Simulation summary

We ran vdW-DF3-opt1 on Ca2Ag [I4/mcm] and found that its lowest optical phonon at the zone centre (negative if imaginary) is 14.60 cm⁻¹. We ran r²SCAN+SOC on Zn3La3SiGe2 [R32] and found that its formation energy is -0.77 eV/atom. When La4N2SeS2 [C2/m] is calculated with r²SCAN+rVV10 shifted to the HSE06 gap, the refractive index at 589 nm (at 18° from c) is 2.68, the refractive index at 589 nm (along b) is 2.73 and the refractive index at 589 nm (at 12° from a) is 2.79. When Al3Ba3Ge2SbO14 [P321] is calculated with SevenNet-l3i5+D3(BJ) (machine-learned potential) (remark: without LO-TO splitting), the highest zone-center phonon frequency is 830 cm-1. When thio-LISICON Li4GeS4 is calculated with rVV10, the volume is 18.7 Å³/atom. Experimentally, it has a volume of 18.59 Å³/atom (diffraction). We ran r²SCAN on the Al2SrAs2O7(10-11) surface [R32] and found that its surface energy is 0.76 J/m2. When Pd2Fe2Cr [I4/mmm] (at 3 GPa) is calculated with GGA-PBEsol (remark: doubtful), the calculated band gap is 0.00 eV. We ran r²SCAN+rVV10 on LaCuBi2 [P4/nmm] and found that its plasma frequency is 4.97 eV, its rms Fermi velocity is 9.45 ×10⁵ m/s, its resistivity times mean free path is 20.9 ×10⁻¹⁶ Ω m², its lowest plasma frequency is 2.17 eV, its highest plasma frequency is 5.89 eV and its resistivity times mean free path along best axis is 15.6 ×10⁻¹⁶ Ω m². When Y3ScSi2C [Immm] is calculated with r²SCAN, the interband ε2 (3 eV) is 9.2 and the interband ε2 (5 eV) is 6.9. We ran r²SCAN+U on K3Mg2NiF9 [P-3m1] and found that its electrons per atom (filled shells, K 3p) is 6.0, its band centre from the valence band top (filled shells, K 3p) is -10.33 eV, its electrons per atom (filled shells, Ni 3d) is 8.1, its band centre from the valence band top (filled shells, Ni 3d) is -1.38 eV, its electrons per atom (filled shells, F 2p) is 5.8 and its band centre from the valence band top (filled shells, F 2p) is -2.36 eV. We ran r²SCAN on Sr2Cu6Ge2P3 [I4/mmm] and found that its mean interband ε2 from 800 to 2500 nm is 20. When a Zr-on-Y substitution in spinel ZnY2Se4 is calculated with HSE, the transition level above valence band (+1/0) is 1.04 eV and the transition level below conduction band (+1/0) is 0.01 eV. When PdPt3Ag2 [P-3m1] is calculated with r²SCAN, the mean Bader charge (Pd) is 0.12 e, the mean Bader charge (Pt) is -0.19 e and the mean Bader charge (Ag) is 0.22 e. When SrAl2P2 [P63/mmc] is calculated with TM, the median energy of the optical transitions is 3.883 eV. We ran GW (G₀W₀@r²SCAN) on NbInTlCsTe4 [I222] and found that its calculated band gap is 2.09 eV. When TcCl4 [Pbca] is calculated with r²SCAN+rVV10, the vibrational free energy (50 K) is 36 meV/atom, the vibrational free energy (100 K) is 32 meV/atom, the vibrational free energy (200 K) is 13 meV/atom, the vibrational free energy (298 K) is -16 meV/atom, the vibrational free energy (600 K) is -146 meV/atom and the vibrational free energy (1000 K) is -378 meV/atom. We ran r²SCAN and r²SCAN+rVV10 on GaSiAsS [P3m1] and found that its highest polar longitudinal frequency is 459 cm-1. We ran r²SCAN on CrSc2C3 [Pbam] and found that its permittivity at 633 nm (ε1) is 2.0 and its permittivity at 633 nm (ε2) is 12. When a-Si0.54Al0.28Ge0.18O1.86 is calculated with r²SCAN+rVV10 (remark: a learned potential made the glass), the Cahill-Pohl minimum thermal conductivity at 300 K is 1.0 W/(m K), the Cahill-Pohl minimum thermal conductivity at high temperature is 1.2 W/(m K), the longitudinal speed of sound is 5.60 km/s and the transverse speed of sound is 3.25 km/s. When InScNa2Br6 [R3] is calculated with r²SCAN+rVV10, the mean Bader basin volume (Na) is 9.6 Å³, the mean Bader basin volume (Sc) is 10.5 Å³, the mean Bader basin volume (In) is 31.1 Å³ and the mean Bader basin volume (Br) is 40.5 Å³. We ran GGA-PBEsol on InScKCsO4 [P-1] and found that its calculated band gap is 2.53 eV. We ran r²SCAN on Mo2Nb3Ta2 [R-3m] and found that its shear modulus is 48.7 GPa, its Young's modulus is 135 GPa, its Poisson ratio is 0.39, its density is 11.5 g/cm³, its hydrostatic bulk modulus is 207 GPa and its universal anisotropy index is 2.2. When IrRhMo2 [Pmm2] is calculated with r²SCAN, the elastic constant (C44) is 127 GPa, the elastic constant (C55) is 138 GPa and the elastic constant (C66) is 162 GPa. When PdRb2C2 [P-3m1] is calculated with r²SCAN, the bulk over shear modulus is 2.42, the longitudinal sound speed is 3.76 km/s, the transverse sound speed is 1.94 km/s, the mean sound speed is 2.17 km/s, the Debye temperature is 217 K and the minimum lattice thermal conductivity is 0.48 W/(m K). When Nd2LaK3Te6 [C2/m] is calculated with r²SCAN+rVV10, the electron density of states mass is 1.3 m_e, the effective density of conduction states at 300 K is 3.8e+19 per cm³, the distance to the next conduction band is 0.21 eV, the hole mass is 0.62 m_e, the hole density of states mass is 1.1 m_e and the effective density of valence states at 300 K is 3.1e+19 per cm³. When Sn4Ag2Pd [C2/m] is calculated with r²SCAN, the elastic constant (C11) is 122 GPa, the elastic constant (C12) is 53.2 GPa, the elastic constant (C13) is 51.2 GPa, the elastic constant (C22) is 108 GPa, the elastic constant (C23) is 68.1 GPa and the elastic constant (C33) is 107 GPa. When NiFe3 [Cmmm] is calculated with r²SCAN, the calculated band gap is 0.00 eV. We ran r²SCAN+rVV10 on tetragonal Nb5Te4(110) on top of tetragonal BaTiO3(210) and found that its shortest distance across is 1.85 Å and its interface dipole is 0.83 eV. When In2AgMg [R-3m] is calculated with r²SCAN, the width of hyperbolic range is 0.00 eV and the mean interband ε2 from 800 to 2500 nm is 64. We ran r²SCAN on Al3IrRh2Zr3 [P-62m] and found that its colour CIELAB (L*) is 78, its colour CIELAB (a*) is 1, its colour CIELAB (b*) is 1 and its colour CIELAB (C*) is 2. We ran SevenNet-l3i5 (machine-learned potential) on Pb4Au4Sr3Ba [C2/m] and found that its formation energy is -0.61 eV/atom. When a Ge-on-As substitution in Al5As3S3 [P2_1] is calculated with the study of a defect (r²SCAN+rVV10, against HSE06's band edges, with one trapped carrier's self-interaction removed), the defect's formation energy in mid-gap, under the growth that favours it is 0.84 eV.